- Cu3P (P63cm, Z = 6, diffraction): volume of the unit cell (lab-measured) 302.7 Å³
- PaO2 (Fm-3m, Z = 4, diffraction): volume of the unit cell (lab-measured) 166.8 Å³
- CuC2O8N8H12 (C2/c, 124 atoms per cell, 293 K, diffraction): volume of the unit cell (lab-measured) 1159 Å³
- CaNiAsHO5 (P212121, Z = 4, diffraction): volume of the unit cell (lab-measured) 394.9 Å³
- Cs2CrF6 (cubic, Fm-3m, Z = 4): volume of the unit cell (lab-measured) 729 Å³
- HgNd (CsCl type, Pm-3m, 2 atoms per cell, 298 K): volume of the unit cell (lab-measured) 54.01 Å³
- YbIn (Pm-3m, 2 atoms per cell, diffraction): volume of the unit cell (lab-measured) 56.09 Å³
- Cu3VS4 (cubic, P-43m, Z = 1): volume of the unit cell (lab-measured) 157.3 Å³
- ZnH8C6O4 (P2/c, 76 atoms per cell, 123 K, diffraction): volume of the unit cell (lab-measured) 714.7 Å³
- Ba4Ru3O10 (Cmce, Z = 4, 300 K, neutron powder diffraction): volume of the unit cell (lab-measured) 1005 Å³
- MoSi2 (C11b, I4/mmm, Z = 2): volume of the unit cell (lab-measured) 80.68 Å³
- GdSr2RuCu2O8 (tetragonal Gd-1212, P4/mmm, Z = 1, powder, X-ray diffraction): volume of the unit cell (lab-measured) 170.6 Å³
- TbNi4Au (MgSnCu4 type, F-43m, 24 atoms per cell, X-ray diffraction): volume of the unit cell (lab-measured) 357 Å³
- MnS2 (Pa-3, Z = 4, diffraction): volume of the unit cell (lab-measured) 228 Å³
- Mn2PO4F (C2/c, Z = 8, diffraction): volume of the unit cell (lab-measured) 763.2 Å³
- Cs3Fe2F9 (P63/mmc, 28 atoms per cell, diffraction): volume of the unit cell (lab-measured) 516.5 Å³
- Ti2N (δ', I41/amd, Z = 4): volume of the unit cell (lab-measured) 150.9 Å³
- KZnAs (P63/mmc, 6 atoms per cell, diffraction): volume of the unit cell (lab-measured) 158.6 Å³
- TaS2 (Fmm2, 12 atoms per cell, diffraction): volume of the unit cell (lab-measured) 420.8 Å³
- FeHo6Sb2 (Fe2P type, P-62m, Z = 1, powder XRD Rietveld): volume of the unit cell (lab-measured) 237.3 Å³
- LaU2V3O15 (P212121, 84 atoms per cell, 296 K, diffraction): volume of the unit cell (lab-measured) 1269 Å³
- As2NiO4 (Pb3O4 type, P42/mbc, 28 atoms per cell): volume of the unit cell (lab-measured) 379.7 Å³
- Sb2OsC4O4F12 (Pna21, 92 atoms per cell, 203 K, diffraction): volume of the unit cell (lab-measured) 1448 Å³
- Fe3O4 (Fd-3m, 56 atoms per cell, approximate value): volume of the unit cell (lab-measured) 592.7 Å³
- Sr2AlPd2 (Fdd2, Z = 8, 293 K, diffraction): volume of the unit cell (lab-measured) 980.8 Å³
- Na2TiOSi4O10 (narsarsukite, I4/m, 72 atoms per cell, X-ray diffraction): volume of the unit cell (lab-measured) 914.6 Å³
- Ca(FeAs)2 (I4/mmm, 10 atoms per cell, powder X-ray diffraction with Si standard): volume of the unit cell (lab-measured) 177.2 Å³
- Ti6Ni16Si7 (Mg6Cu16Si7 type, Fm-3m, 116 atoms per cell): volume of the unit cell (lab-measured) 1400 Å³
- RuGe (P213, Z = 4, X-ray diffraction): volume of the unit cell (lab-measured) 113.9 Å³
- HfCr2 (P63/mmc, Z = 4, polycrystal, powder X-ray diffraction): volume of the unit cell (lab-measured) 181.8 Å³
- MoC (fcc (B1), Fm-3m, 8 atoms per cell, metastable, rapidly quenched): volume of the unit cell (lab-measured) 78.28 Å³
- Sr3CuPtO6 (C2/c, 44 atoms per cell, diffraction): volume of the unit cell (lab-measured) 605.1 Å³